CuGaI₄ (space group I4̄, tetragonal), at 2 GPa; HSE06; lattice parameter a: 5.954 angstrom; length of lattice vector c: 11.40 angstrom; density: 5.265 g/cm^3; nearest-neighbor distance averaged over all atoms: 2.563 angstrom; d_min(Ga–first shell): 2.557 angstrom; longest Ga bond length in the first coordination shell: 2.557 angstrom; vs measured: CuGaI4 (I-4) at ambient pressure: a = 6.123, c = 11.497 Å (diffraction)
Ru₅Pt₂Si₂Ge₂ (space group P3m1, trigonal), at 5 GPa; r2SCAN; lattice parameter a: 4.051 angstrom; length of lattice vector c: 11.24 angstrom; density: 11.40 g/cm^3; nearest-neighbor distance averaged over all atoms: 2.465 angstrom; d_min(Pt–first shell): 2.532 angstrom; longest Pt bond length in the first coordination shell: 3.164 angstrom
Cu3Au-type PtNi₃; PBEsol; lattice parameter a: 3.600 angstrom; density: 13.21 g/cm^3; nearest-neighbor distance averaged over all atoms: 2.545 angstrom; mean Pt–neighbor distance (12 nearest neighbors): 2.545 angstrom; vs measured: a = 3.646 Å (295 K)
Ti₂TaNi₂Al₅ (space group P4/mbm, tetragonal); r2SCAN; lattice parameter a: 8.645 angstrom; length of lattice vector c: 3.924 angstrom
Mo₃RuCN (space group Imm2, orthorhombic), +1% uniaxial strain along [100]; r2SCAN; lattice parameter a: 4.208 angstrom; b-axis length: 4.183 angstrom; length of lattice vector c: 8.231 angstrom; density: 9.511 g/cm^3; nearest-neighbor distance averaged over all atoms: 2.097 angstrom; d_min(Ru–first shell): 2.117 angstrom
orthorhombic perovskite NaMnF₃; r2SCAN0; lattice parameter a: 5.712 angstrom; b-axis length: 7.914 angstrom; length of lattice vector c: 5.468 angstrom; vs measured: a = 5.747, b = 8.004, c = 5.548 Å (diffraction, on the paper's own axes)
Hf₂MoPb (space group P4/mmm, tetragonal); r2SCAN; lattice parameter a: 3.532 angstrom; length of lattice vector c: 6.514 angstrom; density: 13.49 g/cm^3; nearest-neighbor distance averaged over all atoms: 2.944 angstrom; mean Mo–neighbor distance (8 nearest neighbors): 2.903 angstrom
Au₄Ga₃Sb₃ (space group P3m1, trigonal); r2SCAN; lattice parameter a: 4.404 angstrom; length of lattice vector c: 13.16 angstrom; density: 10.23 g/cm^3; nearest-neighbor distance averaged over all atoms: 2.699 angstrom